Calculated properties

| Crystal | Space group | System | Theory | Result | experiment |
|---|---|---|---|---|---|
| CdCs2Ge3S8 | No. 19 | - | revPBE+D3 | unit-cell parameter a 7.418 Å; b lattice parameter 12.210 Å; cell length c 17.105 Å | a = 7.419, b = 12.51, c = 17.084 Å (293 K, diffraction, on the paper's own axes) |
| Au-Cu-Sn compound Au2CuSn4 | No. 12 | +3% isotropic strain within the (010) plane | r²SCAN | unit-cell parameter a 13.16 Å; b lattice parameter 4.034 Å; cell length c 7.293 Å; ρ 9.602 g/cm³; ⟨d_NN⟩ 2.731 Å; longest Cu bond length in the first coordination shell 2.764 Å | - |
| Cl2CuFRb | No. 140 | oxygen at the fluorine position, on 1 of 6 sublattice sites | r²SCAN | unit-cell parameter a 7.505 Å; cell length c 7.639 Å; mean dopant–neighbour distance over the 2 closest atoms 1.830 Å; atomic volume change ΔΩ/Ω_0 -0.301 % | - |
| Sr-Ca-Mg compound Sr2CaMg3 | - | thin (110)-oriented layer, ≈9-Å-thick layer, indices in the ordered crystal's lattice basis | PBEsol | unit-cell parameter a 5.743 Å; b lattice parameter 12.21 Å; ⟨d_NN⟩ 3.414 Å; vertical distance between the top and bottom atoms 5.887 Å | - |
| tetragonal PtS | - | -1.6% isotropic strain within the (110) plane | HSE06 | unit-cell parameter a 3.526 Å; cell length c 5.961 Å; ρ 10.19 g/cm³; ⟨d_NN⟩ 2.309 Å; shortest Pt–neighbor distance in the first coordination shell 2.309 Å; longest Pt bond length in the first coordination shell 2.309 Å | unstrained PtS (P42/mmc): a = 3.47, c = 6.11 Å (X-ray powder diffraction); unstrained PtS (tetragonal, P42/mmc): density 10.25 g/cm³ (298 K) |
| MgCuP (magnesium copper phosphide) | No. 129 | - | r²SCAN | unit-cell parameter a 3.822 Å; cell length c 6.125 Å; ρ 4.410 g/cm³; ⟨d_NN⟩ 2.483 Å | - |
| Br6TeTl2 | No. 128 | - | optB88-vdW | unit-cell parameter a 7.333 Å; cell length c 11.139 Å | a = 7.468 Å (X-ray powder diffraction) |
| Na2SrSe2 (sodium strontium selenide) | No. 164 | +1% isotropic strain within the (11-20) plane | HSE06 | unit-cell parameter a 4.643 Å; cell length c 7.603 Å; ρ 3.441 g/cm³; ⟨d_NN⟩ 2.933 Å; shortest Se–neighbor distance in the first coordination shell 2.869 Å; longest Se bond length in the first coordination shell 3.217 Å | - |
| NaSrCoH6 (sodium strontium cobalt hydride) | No. 216 | - | HSE06 | unit-cell parameter a 7.236 Å; ρ 3.079 g/cm³; ⟨d_NN⟩ 1.770 Å | - |